First-principles data

Q: What does MACE-MPA-0 (machine-learned potential) give for O replacing N (O_N) in ordered Ca2NCl0.5I0.5 (space group R-3m, no. 166) (on 1 of 8 sublattice sites)?
A: The substitution energy is -3.2 eV.

Q: What does DFT (r2SCAN) give for the (101) surface of neodymium iron silicide (NdFe2Si2) (space group I4/mmm, no. 139) (terminated by half a layer of Nd, with Fe beneath) (remark: 4f moments left out)?
A: The magnetic moment within the atomic spheres of the uppermost Fe atoms is 2.57 μ_B.

Task: estimate the r2SCAN with spin–orbit coupling result for the Zr-Co-Ga compound Zr2Co2Ga (space group Immm, no. 71).
Answer: orbital moment μ_L of Co for b-axis magnetisation 0.052 μ_B and Co orbital magnetic moment (spin quantization axis along a) 0.045 μ_B

Task: estimate the DFT (r2SCAN) result for Ba3Ni2O6 (space group I4/mmm).
Answer: B_0 103 GPa

Task: estimate the DFT (r2SCAN) result for TiTa2Nb6 (space group C2/m).
Answer: Re(ε) at 633 nm -4.5 and imaginary part of the dielectric function at 633 nm 14

Task: estimate the r2SCAN with spin–orbit coupling result for C2S2Cl4 (space group P21/c, no. 14).
Answer: valence-band spin splitting 0.00 meV, VB spin-splitting coefficient α 0.00 eV Å, conduction-band spin splitting 0.00 meV and conduction-band spin-splitting coefficient α 0.00 eV Å

Task: estimate the r2SCAN+rVV10 result for Ba and Te on each other's sites in BaPTe3 (space group P21/c, no. 14) (charge: 0) (remark: ends as another defect, in which an exchanged atom lies far from the site that it was given).
Answer: antisite pair formation energy (nearby sites) 2.75 eV

Task: estimate the DFT (r2SCAN) result for copper titanium oxide (CuTiO3) (space group P-1, no. 2).
Answer: E(VB) − E(VB−1) in the spin channel of the valence-band maximum 0.14 eV

Q: What does DFT (r2SCAN) give for scheelite ZrGeO4?
A: The lattice thermal conductivity along the most conductive direction at 300 K (BTE, r2SCAN) is 15.12 W/mK and the lattice thermal conductivity enhancement on isotopic purification at 300 K (r2SCAN) is 2.26 %.

Task: estimate the DFT (r2SCAN) result for ZrNH (space group F-43m, no. 216).
Answer: softest optical mode frequency at q = 0 (negative if unstable) 350.4 cm^-1

Task: estimate the DFT (r2SCAN) result for the La-Pt-Au compound La4PtAu3 (space group Pmm2, no. 25).
Answer: absorptive part of the interband relative permittivity at 0.5 eV 60, absorptive part of the interband relative permittivity at 0.75 eV 37, absorptive part of the interband relative permittivity at 1 eV 28, absorptive part of the interband relative permittivity at 1.25 eV 22, absorptive part of the interband relative permittivity at 1.5 eV 19 and absorptive part of the interband relative permittivity at 2 eV 11

Task: estimate the hybrid DFT (HSE06) result for Cl replacing O (Cl_O) in tetragonal scheelite VBiO4 (space group I41/a, no. 88).
Answer: (0/+) thermodynamic transition level above the valence band edge 1.87 eV and donor ionization energy (0/+) 1.42 eV

Task: estimate the r2SCAN+rVV10 with HSE06 band edges result for SrZrN2(10-14) contacted by Ni3S2(21-31) (remark: this method failed a lab check: a barrier's change between two metals on one substrate).
Answer: n-type SBH 0.869 eV and p-type SBH 0.278 eV

Q: What does DFT (r2SCAN) give for the La-Au-Zn compound La2AuZn3 (space group Fmmm, no. 69)?
A: The unscreened plasma energy of the conduction electrons is 3.78 eV, the minimum Drude plasma frequency over polarization directions is 3.65 eV, the energy of the lowest plasmon mode is 12.22 eV, the −ε′/ε″ (633 nm) is 0.74, the absorptance averaged over the solar spectrum in the opaque limit is 34 % and the visible light transmittance of a 10 nm film is 33 %.

Q: What does TPSS give for SnRb2Po2 (space group Ibam, no. 72) (remark: doubtful: it includes the strain energy of another functional's geometry)?
A: The formation energy per atom is -0.6 eV/atom.

Task: estimate the r2SCAN+rVV10 with HSE06 band edges result for Pb on Tl's site in Tl3BSe3 (space group P21/m) (site 4f at 0.27 0.56 0.67, in the growth that favours it most).
Answer: defect formation energy of the +1 charge state for E_F at the valence band edge 0.13 eV and defect formation energy of the 0 charge state for E_F at the valence band edge 1.36 eV

Task: estimate the r2SCAN+rVV10 result for t-ZrO2(101) on Bi2GeTe4(0001).
Answer: separation work 0.38 J m⁻², d_min (film–substrate) 2.97 Å and interface dipole Δ 0.13 eV

Q: What does r2SCAN+rVV10 give for TiSi2(001) (Cmcm) on SrTa4O11(11-22)?
A: The d_min (film–substrate) is 1.68 Å and the interface dipole Δ is 0.70 eV.

Q: What does r2SCAN+U give for thallium copper oxide (TlCu3O6) (space group Cmmm, no. 65)?
A: The D_calc is 7.59 g/cm^3 and the E_compound − E_competing phases is 116 meV atom⁻¹.

Experiment gives GaS (P63/mmc) a formation enthalpy of -210 kJ/mol (298 K).
Q: What does r2SCAN+rVV10 give for beta-GaS (space group P63/mmc, no. 194) (ISPIN = 1)?
A: The formation energy per atom is -0.8 eV/atom.

Task: estimate the DFT (r2SCAN) result for strontium silver aluminum silicide (SrAg2AlSi) (space group Imm2, no. 44).
Answer: volume-normalized absorption cross section of a small nanosphere in water (400–700 nm) 14 μm²/μm³ and volume-normalized absorption cross section of a small nanosphere in water (700–1350 nm) 7.7 μm²/μm³

Q: What does DFT (r2SCAN) give for KNbSi2O7 (space group P4bm) (remark: signs depend on the cell's orientation)?
A: The electro-optic tensor element r33 is -10.9 pm/V, the electro-optic tensor element r51 is -3.25 pm/V and the electro-optic tensor element r13 is -2.02 pm/V.

Task: estimate the PBE0 result for C4H6N6O3 (space group C2/c, no. 15).
Answer: calculated direct gap E_g,dir 4.201 eV

Q: What does DFT (r2SCAN) give for gold chromium sulfide (AuCrS2) (space group R3m, no. 160)?
A: The electron DOS effective mass is 2.9 m_e, the effective conduction band density of states (300 K) is 1.2e+20 per cm³, the energy of the next same-spin conduction band above the lowest conduction band is 0.46 eV, the hole effective mass is 1.1 m_e, the valence-band density-of-states effective mass is 1.9 m_e and the effective density of states for holes at T = 300 K is 6.5e+19 per cm³.